Within r2SCAN, LaOS(100) [Cmce] is found to have a surface ionization potential (IP) of 5.55 eV.

Hf$_{6}$CN$_{2}$ [P-31m] was studied in SevenNet-0 (machine-learned potential), where its lowest Γ-point phonon frequency excluding acoustic modes (imaginary reported as negative) equals 100.5 cm-1.

Nb$_{3}$AgO$_{8}$ [Ibam] (300 K) was studied in r2SCAN, where its wavenumber below which vibrational modes carry 50% of the heat current equals 122 cm-1 and its wavenumber below which vibrational modes carry 90% of the heat current equals 548 cm-1.

Within r²SCAN+rVV10, Ta$_{0.5}$Ba$_{0.3}$Al$_{0.2}$O$_{1.85}$ glass (remark: a learned potential made the glass) is found to have a high-frequency dielectric constant of 3.48 and a static permittivity ε$_{s}$ of 13.3.

Co$_{3}$Si [Pnma] was studied in r2SCAN, where its N(E$_{F}$) equals 0.60 per eV per atom.

Within PBEsol on HSE06 bands, positive charge carriers (holes) in 2H delafossite AlAgO$_{2}$ is found to have a drift mobility μ$_{d}$ at T = 300 K of 6.3 cm2/V·s, a weighted mobility (T = 300 K) of 450 cm2/V·s, a D(300 K) of 0.16 cm²/s, a momentum scattering time (300 K) of 9.5 fs, an acoustic-phonon resistivity share ρ$_{ac}$/ρ to the nearest 5% of 25 and a transport effective mass at 300 K of 2.6 m₀.

YSrSi$_{4}$N$_{7}$ [P6$_{3}$mc] was studied in GW (G₀W₀@r²SCAN), where its calculated energy gap equals 4.79 eV.

GeTaP$_{3}$O$_{12}$ [R3c] was studied in r2SCAN, where its electron density-of-states effective mass equals 7.2 m₀, its effective density of states in the conduction band at 300 K equals 4.8e+20 cm⁻³, its gap to the next-higher conduction band equals 0.07 eV, its hole mass equals 3.1 m₀, its m$_{dh}$* equals 2.8 m₀ and its valence band effective density of states N$_{v}$ at 300 K equals 1.2e+20 cm⁻³.

FeBAs$_{2}$O$_{6}$ [C2/c] was studied in r²SCAN+U+rVV10, where its m$_{dh}$* equals 7.2 m₀, its valence band effective density of states N$_{v}$ at 300 K equals 4.9e+20 cm⁻³ and its splitting between the top valence band and the next same-spin band equals 0.06 eV.

WO$_{3}$ [Pm] was studied in r2SCAN, where its E above hull equals 59 meV/atom, its cohesive energy of the solid equals 6.38 eV/atom, its calculated density equals 6.09 g cm⁻³ and its SOC-corrected formation energy equals -2.240 eV/atom. When WO3 (P21/c) is measured, the cohesive energy is 2439.8 kJ/mol (enthalpy of atomisation at 298.15 K), the density is 7.16 g/cm³ (specific gravity) and the formation enthalpy is -842.9 kJ/mol.

Within r2SCAN, VTiP [Pnma] is found to have a K$_{0}$ of 197 GPa.

P$_{4}$N$_{3}$Cl$_{11}$ [R3] was studied in r²SCAN + SOC, where its valence-band split-off energy equals 0.10 eV, its hole-band spin splitting equals 32 meV, its spin-splitting parameter α of the valence band equals 0.18 eV Å and its energy separation of the spin-split conduction bands equals 0.00 meV.

Within r²SCAN+U, CoLiF$_{4}$(001) [P2$_{1}$/c] (F-terminated, with F and LiCo beneath) is found to have a specific surface energy of 0.66 J m-2.

Na2Pu2O7 [C2/m] was studied in r2SCAN, where its E above hull equals 0.0 meV/atom, its cohesive energy of the solid equals 5.19 eV/atom, its calculated density equals 6.86 g cm⁻³ and its SOC-corrected formation energy equals -2.667 eV/atom.

Within r2SCAN, InAu$_{3}$Ge [P2$_{1}$/m] is found to have a bare intraband plasma frequency ħω_p of 5.42 eV, a minimum principal-axis bare plasma energy ħω_p,min of 4.99 eV, a position of the lowest plasmon resonance of 11.39 eV, a plasmonic figure of merit −ε′/ε″ at 633 nm of 0.75, a solar absorptance at zero transmittance of 28 % and a T$_{lum}$ (film thickness 10 nm) of 21 %.

Within r2SCAN, YbRu2 [P63/mmc] is found to have a distance between nearest ruthenium atoms of 2.53 Å and a minimum Yb–Ru interatomic distance of 3.07 Å.

α-Sb$_{2}$Te$_{3}$ was studied in PBEsol, where its mean atomic volume equals 31.5 Å³ per atom. In experiments on Sb2Te3 (R-3m), the volume is 31.97 Å³/atom (302 K, diffraction).

a Mo$_{x}$W$_{1-x}$Se$_{2}$ (x = 0.25)/WTeSe heterobilayer was studied in r²SCAN+rVV10 with HSE06 band edges (remark: this method failed a lab check: barrier for holes), where its hole barrier from WTeSe into Mo$_{0.25}$W$_{0.75}$Se$_{2}$ equals -0.0470 eV.

BaSi2-type SrGe$_{2}$ was studied in DD-RSH-CAM with spin-orbit coupling, where its calculated energy gap equals 0.75 eV.

Within r2SCAN, Zn$_{8}$Co$_{4}$Zr [I4/mmm] is found to have a μ_Zr of 0.20 μB and a μ_Co of 1.56 μB.

Within r2SCAN, IrHf$_{2}$B$_{2}$ [P4/mbm] is found to have a total DOS at the Fermi energy calculated with SOC of 0.35 per eV per atom and an E$_{coh}$ (SOC) of 7.16 eV/atom.

Sn2SeS3 [R-3m] was studied in r²SCAN+rVV10, where its E above hull equals 8 meV/atom, its cohesive energy of the solid equals 3.64 eV/atom, its calculated density equals 4.71 g cm⁻³ and its SOC-corrected formation energy equals -0.489 eV/atom.

Within HSE06, substitutional vanadium on the Nb site in NbCuS$_{3}$ [Pnma] is found to have a (0/-) defect level above the top of the valence band of 0.33 eV and a (0/-) defect level below the bottom of the conduction band of 0.68 eV.

Within HSE06, substitutional F on the O site (FO) in GaZn$_{2}$AgO$_{4}$ [I-42m] is found to have a (+/0) defect level above the top of the valence band of 1.62 eV and a (+/0) defect level below the bottom of the conduction band of 0.03 eV.

Substitutional P on the N site (PN) in AgC$_{3}$N$_{2}$H$_{6}$S [P-1] (2i site, fractional coordinates 0.24, 0.68, 0.69, in equilibrium with the competing phases the host would decompose into) was studied in r²SCAN+rVV10 with HSE06 band edges (remark: further charges may be stable), where its E$_{f}$(q = 0, E$_{F}$ = E$_{VBM}$) equals 2.17 eV.

Within r2SCAN, Mo$_{3}$Gd$_{2}$O$_{12}$ [Pba2] is found to have a b-axis hole effective mass of 38 m₀.

Within RPA+ on HSE06's orbitals, In migration by the interstitial mechanism in HfO2 (polar orthorhombic, charge +1) (remark: this method missed its lab check) is found to have a migration barrier along [0 0 1] of 1.40 eV.

CaGeTe$_{2}$ [P4/mmm] was studied in r²SCAN+rVV10, where its mean atomic volume equals 29.4 Å³ per atom.

Within r²SCAN+rVV10, K$_{3}$Os(SO$_{2}$)(CN)$_{4}$·H$_{2}$O [P-1] is found to have a n(S 3p) per atom summed over filled states of 2.5 and an occupied S 3p band center relative to the valence band maximum of -6.41 eV.

CrCuP$_{2}$S$_{6}$ [P2$_{1}$/c] was studied in r²SCAN+rVV10, where its elastic constant C$_{46}$ equals -0.6 GPa.

MgS(10-10) [P6$_{3}$mc] (film 3.5 angstroms in thickness) was studied in PBEsol, where its surface electron affinity χ equals 3.65 eV.

GdCeO$_{2}$Te [I4mm] was studied in r2SCAN, where its E above hull equals 7 meV/atom, its cohesive energy of the solid equals 6.38 eV/atom, its calculated density equals 7.34 g cm⁻³ and its SOC-corrected formation energy equals -3.190 eV/atom.